Computed values

When PtCu3 [Pm-3m] (at 1.5 GPa) is calculated with GGA-PBEsol, the lowest optical-branch frequency at the BZ center (negative for an imaginary mode) is 145.7 cm⁻¹, the orientation-averaged linear thermal expansion coefficient αL(300 K) is 10.93 ppm/K, the mode-averaged Grüneisen parameter at T = 300 K is 2.075, the Cp (300 K) is 97.40 J/(mol K) and the entropy (298.15 K) is 133.72 J/(mol K).
When atokite (Pd3Sn) is calculated with PET-OMAD-S (machine-learned potential), the lowest optical-branch frequency at the BZ center (negative for an imaginary mode) is 114.2 cm⁻¹, the orientation-averaged linear thermal expansion coefficient αL(300 K) is 12.97 ppm/K, the mode-averaged Grüneisen parameter at T = 300 K is 2.490, the Cp (300 K) is 99.04 J/(mol K) and the entropy (298.15 K) is 152.32 J/(mol K). In experiments on it, the linear thermal expansion coefficient is 12.8 10⁻⁶/K (293 K).
When fluoroperovskite CsCaF3 is calculated with GGA-PBE, the lowest optical-branch frequency at the BZ center (negative for an imaginary mode) is 84.18 cm⁻¹, the orientation-averaged linear thermal expansion coefficient αL(300 K) is 18.58 ppm/K, the mode-averaged Grüneisen parameter at T = 300 K is 1.321, the Cp (300 K) is 117.90 J/(mol K) and the entropy (298.15 K) is 171.50 J/(mol K).
When Cr3Si-type Ti3Pt is calculated with PET-OMAD-S (machine-learned potential), the lowest optical-branch frequency at the BZ center (negative for an imaginary mode) is 121.8 cm⁻¹, the orientation-averaged linear thermal expansion coefficient αL(300 K) is 9.268 ppm/K, the mode-averaged Grüneisen parameter at T = 300 K is 1.677, the Cp (300 K) is 94.48 J/(mol K) and the entropy (298.15 K) is 122.56 J/(mol K).
When In2AlP2As [I-4m2, #119] is calculated with GGA-PBEsol, the lowest optical-branch frequency at the BZ center (negative for an imaginary mode) is 55.27 cm⁻¹, the orientation-averaged linear thermal expansion coefficient αL(300 K) is 4.160 ppm/K, the mode-averaged Grüneisen parameter at T = 300 K is 0.563, the Cp (300 K) is 135.06 J/(mol K) and the entropy (298.15 K) is 185.28 J/(mol K).
We ran GGA-PBEsol on wurtzite BeO [P63mc] (at 12 GPa) and found that its lowest optical-branch frequency at the BZ center (negative for an imaginary mode) is 324.4 cm⁻¹, its orientation-averaged linear thermal expansion coefficient αL(300 K) is 3.171 ppm/K, its linear thermal expansivity normal to the c-axis at 300 K is 3.365 ppm/K, its CTE ∥ c at 300 K is 2.784 ppm/K, its mode-averaged Grüneisen parameter at T = 300 K is 0.808 and its Cp (300 K) is 24.24 J/(mol K). Measurements on BeO (P63mc) at ambient pressure find a linear thermal expansion coefficient of 9 10⁻⁶/K (average value), a linear thermal expansion coefficient of 7.8 10⁻⁶/K (in the basal plane, 301 to 747 K), a linear thermal expansion coefficient of 6.7 10⁻⁶/K (along c, 301 to 747 K) and a heat capacity of 25.02 J/(mol K) (298 K). Measurements on BeO (bromellite, P63mc) at ambient pressure find a Grüneisen parameter of 1.27 (298 K).
When HfPtSi [Pnma, #62] is calculated with GGA-PBEsol, the lowest optical-branch frequency at the BZ center (negative for an imaginary mode) is 76.93 cm⁻¹, the orientation-averaged linear thermal expansion coefficient αL(300 K) is 7.605 ppm/K, the mode-averaged Grüneisen parameter at T = 300 K is 2.000, the Cp (300 K) is 68.94 J/(mol K) and the entropy (298.15 K) is 94.14 J/(mol K).
When TiCuAl [P3m1, #156] is calculated with GGA-PBEsol, the lowest optical-branch frequency at the BZ center (negative for an imaginary mode) is 88.09 cm⁻¹, the orientation-averaged linear thermal expansion coefficient αL(300 K) is 15.57 ppm/K, the linear thermal expansivity normal to the c-axis at 300 K is 22.27 ppm/K, the CTE ∥ c at 300 K is 2.179 ppm/K, the mode-averaged Grüneisen parameter at T = 300 K is 2.000 and the Cp (300 K) is 71.04 J/(mol K).
We ran PET-OMAD-S (machine-learned potential) on antifluorite Li2S [Fm-3m] (at 20 GPa) and found that its lowest optical-branch frequency at the BZ center (negative for an imaginary mode) is 531.8 cm⁻¹, its orientation-averaged linear thermal expansion coefficient αL(300 K) is 4.056 ppm/K, its mode-averaged Grüneisen parameter at T = 300 K is 0.578, its Cp (300 K) is 52.44 J/(mol K) and its entropy (298.15 K) is 40.68 J/(mol K). Measurements on Li2S (cubic, Fm-3m) at ambient pressure find a standard entropy of 60.7 J/(mol K) (298 K).
When 4H-Ge [P6_3/mmc, #194] (initial space group P63/mmc) is calculated with PET-OMAD-S (machine-learned potential), the lowest optical-branch frequency at the BZ center (negative for an imaginary mode) is 48.00 cm⁻¹, the orientation-averaged linear thermal expansion coefficient αL(300 K) is 10.04 ppm/K, the linear thermal expansivity normal to the c-axis at 300 K is 8.138 ppm/K, the CTE ∥ c at 300 K is 13.85 ppm/K, the mode-averaged Grüneisen parameter at T = 300 K is 1.115 and the Cp (300 K) is 23.42 J/(mol K). Experimentally, Ge (Fd-3m) has a linear thermal expansion coefficient of 5.75 10⁻⁶/K (273 to 373 K), a linear thermal expansion coefficient of 5.8 10⁻⁶/K (p-type), a Grüneisen parameter of 0.785 (295 K, from compiled thermal expansion) and a heat capacity of 23.25 J/(mol K) (300 K). Experimentally, Ge (diamond cubic, Fd-3m) has a linear thermal expansion coefficient of 5.75 10⁻⁶/K (298 K).
We ran PET-OMAD-S (machine-learned potential) on half-Heusler ZrRuSb and found that its lowest optical-branch frequency at the BZ center (negative for an imaginary mode) is 155.8 cm⁻¹, its orientation-averaged linear thermal expansion coefficient αL(300 K) is 8.122 ppm/K, its mode-averaged Grüneisen parameter at T = 300 K is 1.640, its Cp (300 K) is 72.90 J/(mol K) and its entropy (298.15 K) is 113.52 J/(mol K).
We ran PET-OMAD-S (machine-learned potential) on AlBNP [R3m, #160] and found that its lowest optical-branch frequency at the BZ center (negative for an imaginary mode) is 185.7 cm⁻¹, its orientation-averaged linear thermal expansion coefficient αL(300 K) is 3.516 ppm/K, its linear thermal expansivity normal to the c-axis at 300 K is 4.284 ppm/K, its CTE ∥ c at 300 K is 1.980 ppm/K, its mode-averaged Grüneisen parameter at T = 300 K is 0.765 and its Cp (300 K) is 63.08 J/(mol K).
We ran PET-OMAD-S (machine-learned potential) on otavite (CdCO3) [R-3c, #167] and found that its lowest optical-branch frequency at the BZ center (negative for an imaginary mode) is 89.21 cm⁻¹, its orientation-averaged linear thermal expansion coefficient αL(300 K) is 10.24 ppm/K, its mode-averaged Grüneisen parameter at T = 300 K is 1.208, its Cp (300 K) is 82.25 J/(mol K) and its entropy (298.15 K) is 97.95 J/(mol K). Measurements on it find a linear thermal expansion coefficient of 18.98 10⁻⁶/K (calcite type, along c, 298 K), a heat capacity of 82.4 J/(mol K) (298 K) and a standard entropy of 25.2 cal/(mol K) (298 K).
We ran GGA-PBEsol on Ba2Si [Pnma, #62] and found that its lowest optical-branch frequency at the BZ center (negative for an imaginary mode) is 38.57 cm⁻¹, its orientation-averaged linear thermal expansion coefficient αL(300 K) is 15.71 ppm/K, its mode-averaged Grüneisen parameter at T = 300 K is 1.073, its Cp (300 K) is 73.98 J/(mol K) and its entropy (298.15 K) is 140.97 J/(mol K).
We ran GGA-PBEsol on marcasite-type RuTe2 [Pnnm] and found that its lowest optical-branch frequency at the BZ center (negative for an imaginary mode) is 102.3 cm⁻¹, its orientation-averaged linear thermal expansion coefficient αL(300 K) is 6.900 ppm/K, its mode-averaged Grüneisen parameter at T = 300 K is 1.491, its Cp (300 K) is 71.19 J/(mol K) and its entropy (298.15 K) is 97.26 J/(mol K). Experiment gives RuTe2 (Pa-3) a heat capacity of 72.42 J/(mol K) (powder, 298.15 K, adiabatic calorimetry) and a standard entropy of 94.95 J/(mol K) (powder, 298.15 K, adiabatic calorimetry).
When In3AlAs4 [P-4m2] is calculated with GGA-PBEsol, the lowest optical-branch frequency at the BZ center (negative for an imaginary mode) is 47.63 cm⁻¹, the orientation-averaged linear thermal expansion coefficient αL(300 K) is 4.845 ppm/K, the mode-averaged Grüneisen parameter at T = 300 K is 0.597, the Cp (300 K) is 187.76 J/(mol K) and the entropy (298.15 K) is 290.08 J/(mol K).
When CaMg2N2 [P-3m1, #164] is calculated with PET-OMAD-S (machine-learned potential), the lowest optical-branch frequency at the BZ center (negative for an imaginary mode) is 184.7 cm⁻¹, the orientation-averaged linear thermal expansion coefficient αL(300 K) is 11.28 ppm/K, the linear thermal expansivity normal to the c-axis at 300 K is 6.718 ppm/K, the CTE ∥ c at 300 K is 20.39 ppm/K, the mode-averaged Grüneisen parameter at T = 300 K is 1.449 and the Cp (300 K) is 99.90 J/(mol K).
When WAs [I4_1md, #109] is calculated with PET-OMAD-S (machine-learned potential), the lowest optical-branch frequency at the BZ center (negative for an imaginary mode) is 100.6 cm⁻¹, the orientation-averaged linear thermal expansion coefficient αL(300 K) is 6.330 ppm/K, the mode-averaged Grüneisen parameter at T = 300 K is 1.645, the Cp (300 K) is 46.92 J/(mol K) and the entropy (298.15 K) is 65.18 J/(mol K).
When TiZr2N3 [I4/mmm, #139] is calculated with GGA-PBEsol, the lowest optical-branch frequency at the BZ center (negative for an imaginary mode) is 171.7 cm⁻¹, the orientation-averaged linear thermal expansion coefficient αL(300 K) is 6.574 ppm/K, the mode-averaged Grüneisen parameter at T = 300 K is 1.792, the Cp (300 K) is 119.16 J/(mol K) and the entropy (298.15 K) is 112.20 J/(mol K).
We ran GGA-PBEsol on AlN and found that its lowest optical-branch frequency at the BZ center (negative for an imaginary mode) is 235.5 cm⁻¹, its orientation-averaged linear thermal expansion coefficient αL(300 K) is 2.965 ppm/K, its linear thermal expansivity normal to the c-axis at 300 K is 3.173 ppm/K, its CTE ∥ c at 300 K is 2.547 ppm/K, its mode-averaged Grüneisen parameter at T = 300 K is 0.740 and its Cp (300 K) is 30.60 J/(mol K). Experimentally, AlN (P63mc) has a linear thermal expansion coefficient of 4.3 10⁻⁶/K (wurtzite, ceramic, 293 to 473 K, hot-pressed), a linear thermal expansion coefficient of 5.3 10⁻⁶/K (wurtzite, in the basal plane, 293 to 1073 K, X-ray diffraction), a linear thermal expansion coefficient of 4.15 10⁻⁶/K (hexagonal, along c) and a heat capacity of 30.4 J/(mol K).
We ran PET-OMAD-S (machine-learned potential) on ilmenite-type ZnTiO3 [R-3, #148] and found that its lowest optical-branch frequency at the BZ center (negative for an imaginary mode) is 131.8 cm⁻¹, its orientation-averaged linear thermal expansion coefficient αL(300 K) is 9.912 ppm/K, its mode-averaged Grüneisen parameter at T = 300 K is 1.690, its Cp (300 K) is 98.75 J/(mol K) and its entropy (298.15 K) is 95.40 J/(mol K). Experimentally, ZnTiO3 (R-3) has a standard entropy of 95 J/(mol K) (298 K).
We ran GGA-PBEsol on L12 AuCu3 (at 8 GPa) and found that its lowest optical-branch frequency at the BZ center (negative for an imaginary mode) is 137.0 cm⁻¹, its orientation-averaged linear thermal expansion coefficient αL(300 K) is 10.79 ppm/K, its mode-averaged Grüneisen parameter at T = 300 K is 2.162, its Cp (300 K) is 96.88 J/(mol K) and its entropy (298.15 K) is 133.52 J/(mol K). Experimentally, Cu0.75Au0.25 (Pm-3m) at ambient pressure has a heat capacity of 24.5 J/(mol K) (298.15 K, isothermal calorimetry) and a standard entropy of 37.15 J/(mol K) (S(298.15 K) - S(0) from isothermal calorimetry). Experimentally, AuCu3 (AuCu3 I, ordered, Pm-3m) at ambient pressure has a linear thermal expansion coefficient of 15.9 10⁻⁶/K (293 K).
When Cs2NaInF6 [Fm-3m, #225] is calculated with PET-OMAD-S (machine-learned potential), the lowest optical-branch frequency at the BZ center (negative for an imaginary mode) is 68.82 cm⁻¹, the orientation-averaged linear thermal expansion coefficient αL(300 K) is 31.05 ppm/K, the mode-averaged Grüneisen parameter at T = 300 K is 1.598, the Cp (300 K) is 238.4 J/(mol K) and the entropy (298.15 K) is 342.6 J/(mol K).
When ordered Mg0.5Cd0.5S [R3m, #160] is calculated with GGA-PBEsol, the lowest optical-branch frequency at the BZ center (negative for an imaginary mode) is 57.76 cm⁻¹, the orientation-averaged linear thermal expansion coefficient αL(300 K) is 4.365 ppm/K, the mode-averaged Grüneisen parameter at T = 300 K is 0.493, the Cp (300 K) is 45.18 J/(mol K) and the entropy (298.15 K) is 61.54 J/(mol K).
We ran PET-OMAD-S (machine-learned potential) on KZnP [P63/mmc] and found that its lowest optical-branch frequency at the BZ center (negative for an imaginary mode) is 56.83 cm⁻¹, its orientation-averaged linear thermal expansion coefficient αL(300 K) is 18.12 ppm/K, its linear thermal expansivity normal to the c-axis at 300 K is 29.74 ppm/K, its CTE ∥ c at 300 K is -5.127 ppm/K, its mode-averaged Grüneisen parameter at T = 300 K is 1.079 and its Cp (300 K) is 71.28 J/(mol K).
When SrBi3 [Pm-3m] is calculated with PET-OMAD-S (machine-learned potential), the lowest optical-branch frequency at the BZ center (negative for an imaginary mode) is 62.17 cm⁻¹, the orientation-averaged linear thermal expansion coefficient αL(300 K) is 23.19 ppm/K, the mode-averaged Grüneisen parameter at T = 300 K is 2.469, the Cp (300 K) is 103.92 J/(mol K) and the entropy (298.15 K) is 222.08 J/(mol K).
When kotulskite (PdTe) is calculated with PET-OMAD-S (machine-learned potential), the lowest optical-branch frequency at the BZ center (negative for an imaginary mode) is 83.59 cm⁻¹, the orientation-averaged linear thermal expansion coefficient αL(300 K) is 13.17 ppm/K, the linear thermal expansivity normal to the c-axis at 300 K is 12.84 ppm/K, the CTE ∥ c at 300 K is 13.83 ppm/K, the mode-averaged Grüneisen parameter at T = 300 K is 2.253 and the Cp (300 K) is 49.98 J/(mol K). When it is measured, the heat capacity is 12.23 cal/(mol K) (298 K).
When LiRuIn2 [Fm-3m, #225] is calculated with GGA-PBEsol, the lowest optical-branch frequency at the BZ center (negative for an imaginary mode) is 147.6 cm⁻¹, the orientation-averaged linear thermal expansion coefficient αL(300 K) is 13.34 ppm/K, the mode-averaged Grüneisen parameter at T = 300 K is 1.868, the Cp (300 K) is 95.80 J/(mol K) and the entropy (298.15 K) is 137.00 J/(mol K).
We ran GGA-PBEsol on BaGe2 [P-3m1] and found that its lowest optical-branch frequency at the BZ center (negative for an imaginary mode) is 103.7 cm⁻¹, its Cp (300 K) is 73.83 J/(mol K) and its entropy (298.15 K) is 122.43 J/(mol K).
When C15 Au2Na is calculated with GGA-PBEsol, the lowest optical-branch frequency at the BZ center (negative for an imaginary mode) is 59.82 cm⁻¹, the orientation-averaged linear thermal expansion coefficient αL(300 K) is 15.36 ppm/K, the mode-averaged Grüneisen parameter at T = 300 K is 1.965, the Cp (300 K) is 75.45 J/(mol K) and the entropy (298.15 K) is 131.64 J/(mol K).
We ran PET-OMAD-S (machine-learned potential) on InAl2P2Sb [P3m1, #156] and found that its lowest optical-branch frequency at the BZ center (negative for an imaginary mode) is 58.66 cm⁻¹, its orientation-averaged linear thermal expansion coefficient αL(300 K) is 4.313 ppm/K, its mode-averaged Grüneisen parameter at T = 300 K is 0.546, its Cp (300 K) is 133.62 J/(mol K) and its entropy (298.15 K) is 176.28 J/(mol K).
When hcp Ti (at 15 GPa) is calculated with PET-OMAD-S (machine-learned potential), the lowest optical-branch frequency at the BZ center (negative for an imaginary mode) is 79.82 cm⁻¹, the orientation-averaged linear thermal expansion coefficient αL(300 K) is 5.474 ppm/K, the mode-averaged Grüneisen parameter at T = 300 K is 1.005, the Cp (300 K) is 22.92 J/(mol K) and the entropy (298.15 K) is 28.35 J/(mol K). In experiments on Ti (P63/mmc) at ambient pressure, the Grüneisen parameter is 1.18 and the standard entropy is 30.5 J/(mol K) (298 K). In experiments on Ti (alpha, hexagonal, P63/mmc) at ambient pressure, the heat capacity is 24.9 J/(mol K) (288 K, commercially pure). In experiments on Ti (hcp, P63/mmc) at ambient pressure, the linear thermal expansion coefficient is 8.4 10⁻⁶/K (298 K).